Formula; Symmetry; Case; experiment; Theory; Remark; Result
La3Rh7B2; #139; -; -; r²SCAN; -; V/N 16.9 A^3/atom
Cs2SnCl4Br2; #139; (100) facet, 15.0-Å-thick slab; -; r²SCAN; -; surface energy 0.12 J/m²
Sm2Ti2O5S2; #139; point defect Tm(Sm), growth conditions most conducive to defect formation; -; r2SCAN with HSE06 band edges; -; formation energy with the Fermi level at midgap 0.05 eV
CrP2O7; #2; -; -; r2SCAN+U; -; "electron DOS mass m_de 8.7 m_0; effective density of states at the conduction band edge at 300 K 6.4e+20 cm^-3; CB1–CB2 separation within the CBM spin channel 0.14 eV; hole mass 8.0 m_0; hole DOS effective mass 12 m_0; effective density of states at the valence band edge at 300 K 1.1e+21 cm^-3"
CoSb2; Pnnm; -; -; r²SCAN; -; "Co-site V_zz -2.63 ×10²¹ V/m²; EFG asymmetry parameter η at the Co site 0.79; modulus of the cobalt nuclear quadrupole coupling e²Qq/h 26.8 MHz; Co NQR frequency ν_NQR (highest line) 5.35 MHz; Sb-site V_zz -20.0 ×10²¹ V/m²; EFG asymmetry parameter η at the Sb site 0.33"
Sc6Pt5In; #65; -; -; r²SCAN; -; formation energy -1.16 eV atom⁻¹
RuO2 on top of ZnO(10-10); -; -; -; r²SCAN; -; energy per unit interface area 0.92 J/m²
KCoC4O4; #82; -; -; PBEsol; -; calculated min. direct gap 3.992 eV
MnSnVF6; #163; (10-12) facet, 2 F termination above 2 F and MnV; -; r2SCAN+U; -; surface energy 0.33 J/m²
Ni(IO3)2·2H2O; #61; -; -; r2SCAN+rVV10; -; "Ni-site V_zz -1.20 ×10²¹ V/m²; EFG asymmetry parameter η at the Ni site 0.47; modulus of the nickel nuclear quadrupole coupling e²Qq/h 4.71 MHz; Ni NQR frequency ν_NQR (highest line) 2.44 MHz; I-site V_zz -52.7 ×10²¹ V/m²; EFG asymmetry parameter η at the I site 0.05"
trigonal K2GeF6; -; point defect Sb(Ge); -; r2SCAN with HSE06 band edges; -; emission bandwidth at 300 K for hole capture by a center of charge 0 0.90 eV
Mg2NiO3; #12; -; -; r2SCAN+U; -; VB1–VB2 splitting in the spin channel of the VBM 0.00 eV
C7H10CoN2O11; #2; -; -; r2SCAN+U+rVV10; -; saturation magnetic polarisation J_s 0.12 T
Zn2In2S5; #160; -; volume 22.00 Å³/atom (diffraction); PBE+D3; -; V/N 21.8 A^3/atom
Ti3PdZn4; #123; -; -; r²SCAN; -; bulk modulus K 125 GPa
Ba2Sr3Pd; #71; -2.4% isotropic strain within the (001) plane; -; PBEsol; -; lowest optical-branch frequency at the BZ center (negative for an imaginary mode) 29.79 cm⁻¹
MgHg3Te4; #121; -; -; r²SCAN; -; "Hill-averaged shear modulus G_H 13.72 GPa; polycrystalline Young's modulus (Hill) 36.86 GPa; elastic stiffness constant C11 49.81 GPa; elastic stiffness constant C12 34.07 GPa; elastic stiffness constant C13 33.93 GPa"
AgBiSeS; #186; -; -; HSE06 with spin–orbit coupling; -; "undoped electrical conductivity over relaxation time along the a axis at 600 K 0.0051 ×10¹⁸ per Ω m s; undoped electrical conductivity over relaxation time along the a axis at 900 K 0.14 ×10¹⁸ per Ω m s; intrinsic σ/τ along c at 600 K 0.00064 ×10¹⁸ per Ω m s; intrinsic σ/τ along c at 900 K 0.017 ×10¹⁸ per Ω m s"
Al2Sn(BO3)2F2; #141; point defect V(Sn); -; r2SCAN with HSE06 band edges; further charges may be stable; "number of unpaired electrons in the -1 charge state 1; number of unpaired electrons in the -2 charge state 0.00"
Sr6GaSi2; #71; -; -; r²SCAN; -; net spin moment 0.18 Bohr magnetons per atom
anatase TiO2; I41/amd; vacancy of O next to a vacancy of O; -; HSE06; -; "pairing energy for Fermi level at the host's own trapped hole's level (> 0 is attractive) -0.19 eV; pairing energy for E_F at midgap (> 0 is attractive) -0.19 eV; pairing energy for E_F at the CBM (> 0 is attractive) -0.19 eV; pairing energy for neutral defects (> 0 is attractive) -0.19 eV"
ZnTe; F-43m; -; -; PBEsol; -; refractive index difference n_e − n_o 0.000
SrTe3; #113; -; -; AM05; doubtful: this method may have relaxed the cell to another structure than the given one; "direction-averaged hole mass m_h (harmonic mean) 0.215 m_0; Hill-averaged shear modulus G_H 24.51 GPa; polycrystalline Young's modulus (Hill) 56.93 GPa; elastic stiffness constant C11 45.02 GPa; elastic stiffness constant C12 20.40 GPa"
ZnSi2O5; Cmcm; -; -; PBEsol; -; "Hill-averaged shear modulus G_H 73.76 GPa; polycrystalline Young's modulus (Hill) 196.2 GPa; isotropic Poisson ratio (VRH) 0.330; longitudinal acoustic velocity (polycrystalline average) 8.181 km/s; aggregate shear-wave velocity V_S 4.123 km/s"
RaTe3; #113; -; -; r²SCAN; doubtful; "mean high-frequency relative permittivity 9.297; mean long-wavelength refractive index 3.049"
AgCu3F7; #2; -; -; r²SCAN; -; "single-crystal elastic constant C24 4.4 GPa; single-crystal elastic constant C25 -3.7 GPa; single-crystal elastic constant C26 -26.1 GPa; single-crystal elastic constant C34 1.7 GPa; single-crystal elastic constant C35 5.9 GPa; single-crystal elastic constant C36 -13.1 GPa"
NbCuNi; Pma2; 2 + 2 superlattice; -; SevenNet-l3i5 (machine-learned potential); -; formation energy -0.07 eV atom⁻¹
Mn4GaAlC2; #187; (10-10) facet; -; r²SCAN; -; surface energy 1.58 J/m²
Rb2AgTaS4; #70; (010) facet, 6.8-Å-thick slab; -; LDA; -; surface ionization energy 4.74 eV
FeB-type LaSi; #62; -; linear thermal expansion coefficient 8.3 10⁻⁶/K (293 to 793 K); r²SCAN; -; "coefficient of thermal expansion (CTE) in the a direction at 300 K 8.5 ×10⁻⁶ K⁻¹; thermal expansion coefficient along the b axis at 300 K 12.5 ×10⁻⁶ K⁻¹; axial thermal expansivity α_c at 300 K 8.6 ×10⁻⁶ K⁻¹"
Ni2ScTe3; #11; -; -; r2SCAN+rVV10; -; net spin moment 0.00 Bohr magnetons per atom
Ba2ScO3F; #107; point defect Cr(Sc); -; r2SCAN with HSE06 band edges; -; "(0/-) charge transition level above the VBM 4.42 eV; (0/-) charge transition level below the CBM 0.62 eV"